formula & method & cell volume V [Å³] \\
\hline
NdMnO3 (Pnma, Z = 4, 323 K, diffraction) & experiment & 233.4 \\
MgO (Fm-3m, 8 atoms per cell, diffraction) & experiment & 75.53 \\
SmSi2Ag2 (I4/mmm, 10 atoms per cell, diffraction) & experiment & 185.8 \\
InP3 (R-3m, hexagonal axes, Z = 6, X-ray diffraction) & experiment & 475 \\
AgC2O5N2H5 (P21, 60 atoms per cell, 150 K, diffraction) & experiment & 569.1 \\
CeVO4 (I41/amd, Z = 4, diffraction) & experiment & 350.9 \\
ZrTe5 (Cmcm, Z = 4) & experiment & 795.1 \\
RbVP2O8 (P21/c, Z = 4, diffraction) & experiment & 686.6 \\
Tl3AsO4 (P63, 16 atoms per cell, single crystal, 298 K, single-crystal X-ray diffraction) & experiment & 329.7 \\
Li2P2PdO7 (Imma, 48 atoms per cell, powder XRD) & experiment & 548.2 \\
HgH6C3N2Cl2 (Fddd, Z = 16, 123 K, diffraction) & experiment & 2558 \\
SbPS4 (P-1, 72 atoms per cell, 293 K, diffraction) & experiment & 1841 \\
LaPd2Al2 (tetragonal CaBe2Ge2 type, P4/nmm, Z = 2, powder X-ray diffraction) & experiment & 195.4 \\
Mn3B7IO13 (Pca21, 96 atoms per cell, diffraction) & experiment & 940.3 \\
FePO4 (P3121, 18 atoms per cell, diffraction) & experiment & 247.2 \\
TeH6C2I2 (C2/c, Z = 4, 120 K, diffraction) & experiment & 801.5 \\